Within DFT-r2SCAN, HgMgO7P2 [C2] is found to have an atomic volume of 11.7 Å³/atom.

Al3N4Sc [P3m1] was studied in MS2, where its atomic volume equals 11.4 Å³/atom.

Within DFT-r2SCAN, HgIn3 [Pm-3m] is found to have an atomic volume of 25.6 Å³/atom.

Within DFT-PBEsol, Ba2PdTe4 [Immm] is found to have an atomic volume of 35.7 Å³/atom.

Within AM05, L21 AlCu2Zr is found to have an atomic volume of 14.7 Å³/atom.

C3K2O9Tl4 [Cm] was studied in DFT-r2SCAN, where its atomic volume equals 18.8 Å³/atom.

Within DFT-r2SCAN, Cl6CrTiTl2 [C2/m] is found to have an atomic volume of 26.0 Å³/atom.

In the lab, MgO (Fm-3m) shows a volume of 9.33 Å³/atom (diffraction). Within PET-OMAD-S (machine-learned potential), wurtzite MgO is found to have an atomic volume of 11.9 Å³/atom.

Measurements on InP (F-43m) find a volume of 25.03 Å³/atom (diffraction). Within RPBE, zinc-blende InP [F-43m] is found to have an atomic volume of 27.1 Å³/atom.

CsCl-type AlTi was studied in MACE-MPA-0 (machine-learned potential), where its atomic volume equals 16.4 Å³/atom.

B6GdTa2 [P6/mmm] was studied in DFT-PBE, where its atomic volume equals 10.0 Å³/atom.

BiCl12Cs4Ta [R-3m] ((0001) biaxial strain, ε = -0.5%) was studied in PET-MAD-S 1.6+D3(BJ) (machine-learned potential), where its atomic volume equals 31.2 Å³/atom.

Within r2SCAN+rVV10, MnSiP2 [I-42d] is found to have an atomic volume of 19.4 Å³/atom.

Within DFT-r2SCAN, LuThPd2 [Amm2] is found to have an atomic volume of 22.7 Å³/atom.

As measured, F4FeRb (Pbcm) has a volume of 15.30 Å³/atom (diffraction). F4FeRb [P4/mbm] was studied in DFT-r2SCAN, where its atomic volume equals 15.4 Å³/atom.

When Ag3In (Pm-3m) is measured, the volume is 17.79 Å³/atom (diffraction). Ag3In [P-3m1] was studied in DFT-r2SCAN, where its atomic volume equals 18.9 Å³/atom.

Experimentally, Ho2CuGe4O12 (P-1) has a volume of 13.06 Å³/atom (diffraction). Ho2CuGe4O12 [P-1] was studied in DFT-PBE, where its atomic volume equals 13.6 Å³/atom.

Within DFT-r2SCAN, Li3SbS3 [Pna21] is found to have an atomic volume of 19.7 Å³/atom.

Within PET-OMAD-S (machine-learned potential), D022 Al3V ([110] axis strained uniaxially by +3%) is found to have an atomic volume of 14.7 Å³/atom.

AlBeMn2 [Fm-3m] was studied in DFT-r2SCAN, where its atomic volume equals 12.4 Å³/atom.

Experimentally, MgWO4 (P2/c) has a volume of 10.98 Å³/atom (diffraction). Within DFT-PBE, wolframite-type MgWO4 [P2/c] is found to have an atomic volume of 11.3 Å³/atom.

In experiments on AlNaO8Si3 (P-1), the volume is 12.69 Å³/atom (13 K, diffraction). albite (AlNaO8Si3) was studied in DFT-HSE06, where its atomic volume equals 13.0 Å³/atom.

Experiment gives AgO3Ta (R3c) a volume of 12.10 Å³/atom (diffraction). AgO3Ta [Cc] was studied in DFT-r2SCAN, where its atomic volume equals 14.5 Å³/atom.

In experiments on AsHgK (P63/mmc), the volume is 29.24 Å³/atom (diffraction). Within HSEsol, AsHgK [P6_3/mmc] is found to have an atomic volume of 29.3 Å³/atom.